Computed values

According to r2SCANh, Tl3AsO4 (I-42m, No. 121) has a theoretical least direct gap of 2.33 eV, a density of 7.85 g/cm³ and an energy above competing phases of 110 meV/atom.

According to r2SCAN meta-GGA, Ti2V2AlC2N (P63/mmc, No. 194) has a net magnetic moment of 0.00 μB per atom.

According to r2SCAN meta-GGA, IrO2F2 (Cc, No. 9) has a largest altermagnetic splitting of 0.29 eV, a mean altermagnetic splitting of 0.067 eV and a lead of the best altermagnetic order over the best other of 1.7 meV per magnetic atom.

According to DFT (PBEsol), AuCuIn (F-43m, No. 216) has a resistivity times mean free path, ρλ (mean over directions) of 8.392 10⁻¹⁶ Ω m².

According to DFT-LDA, a 2D slab of SnCuO2 (P4mm, No. 99) (3-layer stack) has a cleavage energy of 0.50 J/m².

According to r2SCAN+rVV10, BaBi (P4/mmm, No. 123) has a density of 7.64 g/cm³, a cohesive energy of 3.42 eV/atom and a states at Fermi level of 0.45 per eV per atom.

According to PET-OMAD-S (machine-learned potential), LaZn (Pm-3m, No. 221) has a volume of 24.9 Å³ per atom. In experiments on it, the volume is 26.37 Å³/atom (diffraction).

According to DFT (PBEsol), Mg2Si (Fm-3m, No. 225) has a bulk modulus of 56 GPa. In experiments on Mg2Si (Fm-3m), the bulk modulus is 57 GPa.

At the r2SCAN+rVV10 level, CrOCl (Pmmn, No. 59) shows a density of 3.64 g/cm³ and a cohesive energy of 4.70 eV/atom. Experimentally, CrOCl (Pmmn) has a density of 3.5 g/cm³.

According to HSE06 hybrid DFT, BaTb2NiO5 (Immm, No. 71) (remark: 4f levels left out) has a theoretical band gap of 3.52 eV.

According to r2SCAN meta-GGA, FeGa2Se4 (I-4, No. 82) has a net magnetic moment of 0.00 μB per atom.

According to r2SCAN+D4, SbI2 (P4/nbm) has a volume of 41.0 Å³ per atom.

According to DFT (PBEsol), zinc-blende BP (F-43m) (-1% uniaxial strain along [110]) (remark: without LO-TO splitting) has a highest zone-center phonon frequency of 821 cm⁻¹. When unstrained BP (zinc blende, F-43m) is measured, the highest zone-centre phonon is 794 cm⁻¹ (300 K, Raman scattering).

According to r2SCAN+rVV10, Cu2Mn3Te4 (I-42m, No. 121) (remark: the magnetic order is undecided) has a largest atomic moment of 4.23 μB, a magnetisation of 0.00 T and a lead of parallel spins over the best other order of -243 meV per magnetic atom.

At the r2SCAN+rVV10 level, ZrO2 (P21/m, No. 11) shows an energy above competing phases of 20 meV/atom.

At the DFT (PBE) level, C40 CrSi2 (uniaxial ε_[0001] = +2.4%, ε_⊥ = 0) shows a hole mass (harmonic mean over directions) of 1.161 m_e, an energy relative to the unstrained cell of 7.924 meV/atom and a uniaxial stress, positive in tension of 8.871 GPa. As measured, unstrained CrSi2 (C40, P6222) has a hole mass of 5 m_e (density-of-states, approximate).